Calculated properties

When mobile electrons in BaNb2O3(AsO4)2 in #166 is calculated with HSE06 + spin-orbit coupling, the S at carrier concentration 1e+18 cm⁻³ and T = 300 K is -517 μV K⁻¹, the S at carrier concentration 1e+19 cm⁻³ and T = 300 K is -319 μV K⁻¹, the S at carrier concentration 1e+20 cm⁻³ and T = 300 K is -124 μV K⁻¹ and the S at carrier concentration 1e+21 cm⁻³ and T = 300 K is -101 μV K⁻¹.
When Y3CuSn2 in #62 is calculated with r2SCAN, the formation energy is -0.73 eV/atom.
When ScNi2In2 in #129 is calculated with r2SCAN, the formation energy is -0.18 eV/atom.
When ZrRuTe in #216 is calculated with r2SCAN, the wavenumber of the highest-lying longitudinal polar phonon is 267 1/cm.
When changchengite (IrBiS) is calculated with PET-OMAD-S (machine-learned potential) (remark: without LO-TO splitting), the highest optical phonon frequency at Γ is 336 1/cm. Experimentally, it has a highest zone-centre phonon of 328.8 cm⁻¹ (single crystal, 295 K, Raman).
When the Pt(111)/ML TiS3 contact is calculated with r2SCAN+rVV10 with HSE06 band edges (remark: this method failed a lab check: a barrier's change between two contacts, against spectra), the electron barrier height is 0.211 eV and the hole barrier height is 0.904 eV.
When mobile electrons in β-BaP2O6 is calculated with HSE06 + spin-orbit coupling, the (PF/τ)_max (300 K) is 2.9 ×10¹⁰ W/(m K² s), the (PF/τ)_max (600 K) is 8.1 ×10¹⁰ W/(m K² s) and the (PF/τ)_max (900 K) is 14 ×10¹⁰ W/(m K² s).
When Zr5Ti7O24 in Pc is calculated with r2SCAN, the ratio of bulk to shear moduli (K/G) is 2.52, the longitudinal wave speed cL is 7.32 km/s, the transverse sound velocity is 3.72 km/s, the Debye-averaged speed of sound is 4.17 km/s, the Debye temperature (ΘD) is 563 K and the κL,min is 1.7 W/mK.
When Ta3Mo3Ge2Si in #189 is calculated with SevenNet-0 (machine-learned potential), the elastic stiffness constant C44 is 43.29 GPa, the VRH Poisson's ratio is 0.409, the isotropic aggregate VP is 4.409 km/s, the shear sound speed (polycrystalline) is 1.732 km/s and the Debye temperature from elastic constants is 231.5 K.
We ran r2SCAN+rVV10 on I4/m Hf5Te4(110) on Fm-3m SrO(100) (remark: this method failed a lab check: work of separation) and found that its separation work is 0.92 J/m^2.
When zinc-blende BN(100)/tetragonal TmOI(001) is calculated with r2SCAN+rVV10 with HSE06 band edges (remark: 4f levels left out), the valence band discontinuity ΔEv (positive if higher in BN) is -3.51 eV and the conduction band discontinuity ΔEc (positive if higher in BN) is -1.73 eV.
When holes in SrGe2O5 in C2/c is calculated with r2SCAN + spin-orbit coupling, the S at carrier concentration 1e+18 cm⁻³ and T = 300 K is 718 μV K⁻¹, the S at carrier concentration 1e+19 cm⁻³ and T = 300 K is 520 μV K⁻¹, the S at carrier concentration 1e+20 cm⁻³ and T = 300 K is 324 μV K⁻¹ and the S at carrier concentration 1e+21 cm⁻³ and T = 300 K is 139 μV K⁻¹.
We ran r2SCAN on Sn2B2O5 in #1 and found that its strongest infrared line wavenumber is 955 1/cm, its intensity of the strongest IR band is 963 km/mol, its IR intensity summed over all modes is 9289 km/mol and its wavenumber of the highest-lying longitudinal polar phonon is 1379 1/cm.
When MgCr3VS8 in #160 is calculated with PBEsol+DMFT, the maximum PM-phase persistent d-shell moment is 3.052 μ_B and the maximum instantaneous local moment of a d shell is 3.287 μ_B.
When BaAgZn2 in R-3m is calculated with r2SCAN, the shortest Ag–Zn bond length is 2.65 Å and the shortest Ba–Zn bond length is 3.34 Å.
We ran r2SCAN+rVV10 shifted to the HSE06 gap on TlPb2NpBr8 in #10 and found that its absorption threshold for vertical transitions at α = 1 μm⁻¹ is 3.30 eV, its calculated absorption onset relative to the band gap is 0.19 eV, its optical absorption coefficient for vertical transitions at a wavelength of 589 nm is 0.00 per μm and its theoretical maximum power conversion efficiency of a 0.5 μm thick solar cell from direct absorption is 2.2 %.